First-principles data

Q: What does r²SCAN give for PtIrO4 (space group Cmmm)?
A: The formation enthalpy is -0.76 eV/atom.

Task: estimate the r2SCAN+U result for Pb2CoTiO6 (space group I4mm).
Answer: formation enthalpy -1.76 eV/atom

Task: estimate the r²SCAN result for Sr2AgBiS4 (space group Cmmm).
Answer: density 5.11 g/cm^3

Q: What does r²SCAN give for Sm2O2Se (space group P-3m1)?
A: The formation enthalpy is -3.37 eV/atom.

Task: estimate the MS2 result for MgZnSSe (space group P3m1) (at 6 GPa).
Answer: computed VBM–CBM gap 2.47 eV

Task: estimate the r²SCAN result for RbNaCO3 (space group P63/mmc).
Answer: density 3.36 g/cm^3, formation energy ΔEcp relative to the most competing phases 6 meV atom⁻¹ and cohesive energy (E_coh) 4.87 eV/atom

Q: What does GGA-PBE give for LiMn2FeF8 (space group Immm)?
A: The density is 3.67 g/cm^3 and the cohesive energy (E_coh) is 4.38 eV/atom.

Q: What does GGA-PBEsol give for beta-cristobalite silica (space group I-42d) (+2% biaxial strain in the (001) plane)?
A: The me* is 0.56 m_e.
In the lab, SiO2 (amorphous) shows an electron mass of 0.5 m_e (film, tunnelling effective mass, thermally grown thin oxide, Fowler-Nordheim tunnelling).

Task: estimate the r2SCAN+D4 result for BiHgO3 (space group R3).
Answer: formation enthalpy -0.79 eV/atom

Task: estimate the r2SCAN+rVV10 result for nickel tellurite (NiTeO3) (space group R-3).
Answer: density 5.50 g/cm^3 and cohesive energy (E_coh) 4.35 eV/atom

Q: What does r²SCAN give for Zr4CN3 (space group C2/m)?
A: The formation enthalpy is -1.65 eV/atom.

Q: What does r²SCAN give for Hf3In4 (space group P4/mbm)?
A: The Fermi velocity is 2.39 10⁵ m/s.

Q: What does r²SCAN give for Ga4P4Se3S13 (space group P1)?
A: The r2SCAN high-frequency relative permittivity is 5.61.

Q: What does GGA-PBEsol give for lead metaantimonate (PbSb2O6) (space group P-31m) (+2% biaxial strain in the (0001) plane)?
A: The lowest zone-centre optic mode frequency (negative when imaginary) is 71.92 cm⁻¹, the mean phonon thermal conductivity κph at a temperature of 300 K is 4.721 W/m-K, the κph(300 K) perpendicular to the c axis is 6.085 W/m-K, the lattice thermal conductivity parallel to c (300 K) is 1.994 W/m-K and the average lattice thermal conductivity of the isotopically pure crystal at room temperature is 4.743 W/m-K.

Q: What does DFT-LDA give for CsCl-type MgRh?
A: The electronic DOS in a window of about ±0.4 eV centered on the Fermi energy is 0.783 states/eV per atom, the Hill shear modulus is 67.42 GPa, the VRH-averaged elastic modulus E is 174.5 GPa, the elastic constant C11 is 203.3 GPa, the elastic constant C12 is 110.2 GPa and the elastic constant C44 is 86.40 GPa.

Q: What does HSE06@PBE give for YBiAl2O6 (space group P-3m1)?
A: The computed minimum direct band gap is 3.727 eV.

Task: estimate the r²SCAN result for USbP (space group P4/nmm).
Answer: formation enthalpy -0.81 eV/atom

Task: estimate the PET-OMat-S (machine-learned potential) result for Al3PSb2 (space group P3m1).
Answer: average volume per atom 26.9 Å³ per atom

Task: estimate the GGA-PBEsol result for WCu2Pt (space group P4/mmm) (remark: without LO-TO splitting).
Answer: highest-frequency Γ mode without LO–TO splitting 205 cm⁻¹

Task: estimate the PET-OMat-S (machine-learned potential) result for L12 TiPt3 (space group Pm-3m).
Answer: average volume per atom 15.3 Å³ per atom
Experiment gives it a volume of 14.80 Å³/atom (diffraction).

Q: What does ΔSCF r2SCAN with transition dipole from the orbitals give for the charge-neutral OV centre in cubic (3C) SiC subjected to (0, 0, −2)% strain?
A: The inverse radiative decay rate is 29.3 ns.

Task: estimate the GGA-PBEsol result for hexagonal diamond silicon (at 4 GPa).
Answer: lowest zone-centre optic mode frequency (negative when imaginary) 81.92 cm⁻¹

Q: What does GGA-PBE give for YAu8In (space group Pm)?
A: The bulk modulus is 112 GPa.

Q: What does GGA-PBEsol give for rock-salt barium sulfide (space group Fm-3m)?
A: The average volume per atom is 31.9 Å³ per atom.
Experiment gives BaS (Fm-3m) a volume of 32.58 Å³/atom (diffraction).

Q: What does r2SCAN+rVV10 give for Cs2Pb3S4 (space group C2/c)?
A: The formation enthalpy is -0.90 eV/atom.

Q: What does DD-r2SCANH with spin-orbit coupling give for NaSbBr2F2 (space group C2/c)?
A: The computed VBM–CBM gap is 5.01 eV.

Task: estimate the Boltzmann equation in PET-MAD (on a structure that the potential relaxed and DFT didn't) result for Cd2SnSiAs4 (space group I-4) (temperature: 300, grain: 50).
Answer: Λ at κ_cum/κL = 0.5 (MLP-based phonon BTE, 300 K) 206.1 nm and mean LTC in 50 nm grains at room temperature from Boltzmann transport calculations using a machine-learned force field 2.1 W/m-K

Q: What does PBE0@PBE give for a (010)-oriented surface of SiGe (space group Ama2) (22.2 Å film, hydrogen-capped)?
A: The computed VBM–CBM gap is 1.89 eV.
Experimentally, Si0.5Ge0.5 (alloy, amorphous) has an optical gap of 1.43 eV (film, hydrogenated a-Si,Ge:H, about 50 at.% Ge, magnetron sputtered, Tauc plot).

Task: estimate the r²SCAN result for TlC2O2 (space group C2/m).
Answer: formation enthalpy -0.64 eV/atom

Q: What does DFT-LDA give for potassium hexafluorobismuthate (KBiF6) (space group P-31c)?
A: The average volume per atom is 16.9 Å³ per atom.
When KBiF6 (P-4c2) is measured, the volume is 17.33 Å³/atom (diffraction).

Q: What does GGA-PBEsol give for Nd4Sb3 (space group I-43d)?
A: The energy to promote an f electron to empty band states (Hubbard-I limit) is 5.0 eV.

Task: estimate the HSE06+D3 result for LiTlSe (space group Pnma).
Answer: average volume per atom 21.4 Å³ per atom